First-principles data

SrLa₃Cu₄O₁₀ (space group Pm) by r2SCAN meta-GGA → energy above hull 6 meV/atom, cohesive energy 5.46 eV/atom, states at Fermi level 0.10 per eV per atom, unenhanced Sommerfeld coefficient 4.1 mJ/(mol K²), density 6.86 g/cm³
OsCl4F2 (space group P-1) by r2SCAN+rVV10 → energy above hull 19 meV/atom, cohesive energy 3.26 eV/atom, states at Fermi level 0.35 per eV per atom, unenhanced Sommerfeld coefficient 5.81 mJ/(mol K²), density 4.37 g/cm³, formation energy with spin-orbit coupling -1.030 eV/atom
Ti2RuRh (space group P4/mmm) by r2SCAN meta-GGA → energy above hull 15 meV/atom, cohesive energy 6.09 eV/atom, states at Fermi level 0.77 per eV per atom, unenhanced Sommerfeld coefficient 7.24 mJ/(mol K²), density 8.55 g/cm³
HfFe₅B₂ (space group Immm) by r2SCAN meta-GGA → energy above hull 111 meV/atom, cohesive energy 5.55 eV/atom, states at Fermi level 0.31 per eV per atom, unenhanced Sommerfeld coefficient 5.84 mJ/(mol K²), density 9.01 g/cm³, formation energy with spin-orbit coupling -0.290 eV/atom
NiPt3Cu2 (space group P4/mmm) by r2SCAN meta-GGA → energy above hull 12 meV/atom, cohesive energy 5.07 eV/atom, states at Fermi level 0.68 per eV per atom, unenhanced Sommerfeld coefficient 9.60 mJ/(mol K²), density 15.96 g/cm³, formation energy with spin-orbit coupling -0.140 eV/atom
La₂AgAl₃Ge₄ (space group P-4m2) by r2SCAN meta-GGA → energy above hull 116 meV/atom, cohesive energy 4.13 eV/atom, states at Fermi level 0.31 per eV per atom, unenhanced Sommerfeld coefficient 7.3 mJ/(mol K²), density 5.93 g/cm³
BiCr₂WO₈ (space group Cmmm) by r2SCAN+U → energy above hull 122 meV/atom, states at Fermi level 0.09 per eV per atom, unenhanced Sommerfeld coefficient 2.6 mJ/(mol K²), density 7.56 g/cm³, states at Fermi level with spin-orbit coupling 0.09 per eV per atom
ordered SnTa₀.₅Nb₀.₅S₂ (space group P-6m2) by r2SCAN meta-GGA → energy above hull 1 meV/atom, cohesive energy 5.06 eV/atom, states at Fermi level 0.27 per eV per atom, unenhanced Sommerfeld coefficient 2.52 mJ/(mol K²), density 6.30 g/cm³, formation energy with spin-orbit coupling -0.960 eV/atom
SrZn₃Ge₂ (space group C2/m) by r2SCAN meta-GGA → energy above hull 76 meV/atom, cohesive energy 2.62 eV/atom, states at Fermi level 0.18 per eV per atom, unenhanced Sommerfeld coefficient 2.52 mJ/(mol K²), density 6.02 g/cm³
PrPdCd (space group P-62m) by r2SCAN meta-GGA → energy above hull 0.0 meV/atom, states at Fermi level 0.68 per eV per atom, unenhanced Sommerfeld coefficient 4.80 mJ/(mol K²), density 8.56 g/cm³
Pd2Te (space group I4/mmm) by r2SCAN meta-GGA → energy above hull 106 meV/atom, cohesive energy 3.73 eV/atom, states at Fermi level 0.48 per eV per atom, unenhanced Sommerfeld coefficient 3.36 mJ/(mol K²), density 10.54 g/cm³, formation energy with spin-orbit coupling -0.225 eV/atom
Ti₂Co₃Zn₂ (space group R-3m) by r2SCAN meta-GGA → energy above hull 116 meV/atom, cohesive energy 3.96 eV/atom, states at Fermi level 0.56 per eV per atom, unenhanced Sommerfeld coefficient 9.24 mJ/(mol K²), density 7.20 g/cm³
Mg₂Ge (magnesium germanide) (space group P-62m) by r2SCAN meta-GGA → energy above hull 101 meV/atom, cohesive energy 2.68 eV/atom, states at Fermi level 0.15 per eV per atom, unenhanced Sommerfeld coefficient 1.05 mJ/(mol K²), density 3.38 g/cm³ [lab value: Mg2Ge (cubic, Fm-3m): density 3.09 g/cm³]
La3Pd3Ag (space group C2/m) by r2SCAN meta-GGA → energy above hull 46 meV/atom, cohesive energy 4.56 eV/atom, states at Fermi level 0.64 per eV per atom, unenhanced Sommerfeld coefficient 10.64 mJ/(mol K²), density 8.08 g/cm³
Cs₅Np₂F₁₂ (space group P-1) by r2SCAN+U → energy above hull 22 meV/atom, states at Fermi level 0.46 per eV per atom, unenhanced Sommerfeld coefficient 20.7 mJ/(mol K²), density 5.42 g/cm³, states at Fermi level with spin-orbit coupling 0.50 per eV per atom
CdSnBi₂ (space group I-42d) by r2SCAN+rVV10 → energy above hull 82 meV/atom, cohesive energy 2.39 eV/atom, states at Fermi level 0.04 per eV per atom, unenhanced Sommerfeld coefficient 0.40 mJ/(mol K²), density 7.18 g/cm³, formation energy with spin-orbit coupling 0.084 eV/atom
LaAl₂Ge₂ (space group P-3m1) by r2SCAN meta-GGA → energy above hull 0.0 meV/atom, cohesive energy 4.32 eV/atom, states at Fermi level 0.35 per eV per atom, unenhanced Sommerfeld coefficient 4.10 mJ/(mol K²), density 4.99 g/cm³ [lab value: Sommerfeld coefficient 5 mJ/(mol K²) (below about 8 K, from the heat capacity)]
Sc₅Ni₄Rh (space group P4/mmm) by r2SCAN meta-GGA → energy above hull 3 meV/atom, cohesive energy 5.00 eV/atom, states at Fermi level 0.57 per eV per atom, unenhanced Sommerfeld coefficient 13.4 mJ/(mol K²), density 5.92 g/cm³
Ca₃Pd₇Zn₂ (space group R-3m) by r2SCAN meta-GGA → energy above hull 0.0 meV/atom, cohesive energy 3.85 eV/atom, states at Fermi level 0.36 per eV per atom, unenhanced Sommerfeld coefficient 10.1 mJ/(mol K²), density 7.57 g/cm³
InZr₄S₈ (space group F-43m) by r2SCAN meta-GGA → energy above hull 45 meV/atom, cohesive energy 5.37 eV/atom, states at Fermi level 0.29 per eV per atom, unenhanced Sommerfeld coefficient 8.8 mJ/(mol K²), density 4.06 g/cm³
Y₅Si₄ (space group Pnma) by r2SCAN meta-GGA → energy above hull 12 meV/atom, cohesive energy 5.20 eV/atom, states at Fermi level 0.70 per eV per atom, unenhanced Sommerfeld coefficient 14.76 mJ/(mol K²), density 4.40 g/cm³ [lab value: Y5Si4 (phase not stated): density 4.51 g/cm³ (X-ray)]
Sc₆O₅N (space group C2/m) by r2SCAN meta-GGA → energy above hull 46 meV/atom, cohesive energy 6.62 eV/atom, states at Fermi level 0.33 per eV per atom, unenhanced Sommerfeld coefficient 9.4 mJ/(mol K²), density 4.55 g/cm³
Ce4SiBr6 (space group Pbam) by r2SCAN+U → energy above hull 0.0 meV/atom, states at Fermi level 0.31 per eV per atom, unenhanced Sommerfeld coefficient 7.9 mJ/(mol K²), density 4.08 g/cm³
TiNi12 (space group I4/mmm) by r2SCAN meta-GGA → energy above hull 163 meV/atom, cohesive energy 4.64 eV/atom, states at Fermi level 1.26 per eV per atom, unenhanced Sommerfeld coefficient 38.5 mJ/(mol K²), density 8.57 g/cm³